Computed values

crystal & space group & case & functional & result & measured \\
\hline
Na₃CoCl₆ & P1̄, No. 2 & - & r2SCAN+U & volume 24.1 A^3/atom & - \\
TlMnScSe3 & Cmcm & - & r2SCAN+rVV10 & largest spin magnetic moment in an atom-centered sphere 4.03 Bohr magnetons & - \\
Cd₃Hg₂STe₄ & R3m, No. 160 & - & vdW-DF-C09 & volume 32.8 A^3/atom & - \\
cubic boron nitride & - & C at the N position complexed with C at the N position & PBE0 & charge-state transition level (+1/0) referenced to the VBM 0.44 eV; charge-state transition level (0/-1) referenced to the VBM 2.04 eV; charge-state transition level (-1/-2) referenced to the VBM 2.82 eV & - \\
Nb₂RhZn & Pmmm, No. 47 & - & r2SCAN & average Bader volume per Nb atom 14.8 Å³; average Bader volume per Rh atom 18.4 Å³; average Bader volume per Zn atom 14.6 Å³ & - \\
Ta₄W₃Rh & Pmmm, No. 47 & - & r2SCAN & B_0 258 GPa & - \\
Sc₄Ir₂Al & R3̄m, No. 166 & - & r2SCAN & imaginary part of the dielectric constant due to interband transitions at 3 eV 13; imaginary part of the dielectric constant due to interband transitions at 5 eV 9.9 & - \\
SrFeF₆ & R3̄m, No. 166 & - & r2SCAN+U & fractional change in magnetic moment per fractional change in volume 0.07; hydrostatic bulk modulus 66.8 GPa & - \\
Rb2HgSe2 & C2/m & - & PBEsol+D3 & calculated lowest direct band-gap energy E_dir 1.445 eV & - \\
sodium titanium disulfide (NaTiS₂) & P3̄m1, No. 164 & - & HISS & volume 17.8 A^3/atom & NaTiS2 (R-3m): volume 17.87 Å³/atom (diffraction) \\
Sr₂Zn₄Ga₃Sn & P4̄m2, No. 115 & +2.4% (110) biaxial strain & r2SCAN & out-of-plane strain normal to (110) -1.895 % & - \\
Cmc21 Sr2Nb2O7(010) on P41212 SiO2(100) & - & - & r2SCAN+rVV10 & d_min (film–substrate) 1.62 Å & - \\